Calculated properties

| crystal | space group | system | functional | remark | result | observed |
|---|---|---|---|---|---|---|
| ZnBeS2 | Pmc21 | - | r2SCAN | signs depend on the cell's orientation | electrons' part of the Pockels coefficient (r33) -1.10 pm/V; electrons' part of the Pockels coefficient (r23) 0.47 pm/V; electrons' part of the Pockels coefficient (r42) 0.46 pm/V; electrons' part of the Pockels coefficient (r51) 0.30 pm/V; electrons' part of the Pockels coefficient (r13) 0.31 pm/V | - |
| Pb₂ClF₅ | I4mm, No. 107 | - | PBEsol | - | formation energy -1.9 eV per atom | - |
| NbCo₄Au | F4̄3m, No. 216 | - | r2SCAN | - | absorption of a small sphere in water (400 to 700 nm) 12 μm²/μm³; absorption of a small sphere in water (700 to 1350 nm) 3.7 μm²/μm³ | - |
| Ti4N5 | I4/m | species: O2 | r2SCAN | - | energy given off on taking up O2 6.00 eV per molecule; mass that the first step takes up as O2 48.9 % | - |
| CuTaNbTe4 | Pm | - | r2SCAN | - | interband ε2 (0.5 eV) 24; interband ε2 (0.75 eV) 20; interband ε2 (1 eV) 19; interband ε2 (1.25 eV) 11; interband ε2 (1.5 eV) 7.1; interband ε2 (2 eV) 7.1 | - |
| Ba2ZnTeO6 | R-3m | - | r2SCAN+rVV10 | - | magnetic moment 0.0 μB per atom | - |
| La₂SnTe | C2/c, No. 15 | - | r2SCAN | - | magnetic moment 0.0 μB per atom | - |
| Ti₂InN MAX phase | - | neutral V_{In}, In-rich conditions | r2SCAN | - | unrelaxed formation energy 2.04 eV; change of net moment 0.0 μB | - |
| RhSi2 | Fm-3m | on the lattice of RhGe2 | PBEsol | - | bulk modulus 94 GPa | - |
| Ba₄SrSn₃O₁₂ | Im3̄m, No. 229 | neutral V_{O} (next to 2 Sn), supercell size: 40 atoms | PBEsol | - | density of states within about 0.4 eV of the Fermi level 0.701 states/eV per atom | - |
| PdNi₂Ge₂Si | P4mm, No. 99 | neutral V_{Pd}, pure-element reservoirs, 24-atom supercell | PBEsol | - | formation energy 1.4 eV | - |
| V2RhPt5 | Pbam | - | r2SCAN | - | field gradient Vzz (V) -1.16 ×10²¹ V/m²; field gradient's asymmetry (V) 0.43; quadrupole coupling size (V) 1.46 MHz; highest NQR line (V) 0.306 MHz; field gradient Vzz (Rh) -3.26 ×10²¹ V/m²; field gradient's asymmetry (Rh) 0.07 | - |
| BeZn₂SeTe₂ | P6₃mc, No. 186 | - | HSE06 | - | calculated band gap 1.8 eV | - |
| cubic lanthanum tristannide (111)/rhombohedral indium monoselenide (0001) | - | - | r2SCAN+rVV10 | this method failed a lab check: work of separation | work of separation 0.46 J/m² | - |
| Zn₂Pt₃O₈ | C2/m, No. 12 | temperature: 300 | r2SCAN | - | mean lattice thermal conductivity with one isotope of each element at 300 K by the Boltzmann equation in r2SCAN 32.71 W/(m K); share of the heat-carrying phonons' scattering that is by four-phonon collisions at 300 K by the Boltzmann equation in r2SCAN 6.2 %; free path beyond which half of the heat is carried at 300 K by the Boltzmann equation in r2SCAN 202.4 nm | - |
| YIG (Y₃Fe₅O₁₂) | - | - | r2SCAN+U | - | volume 12 Å³ per atom | volume 11.85 Å³/atom (diffraction) |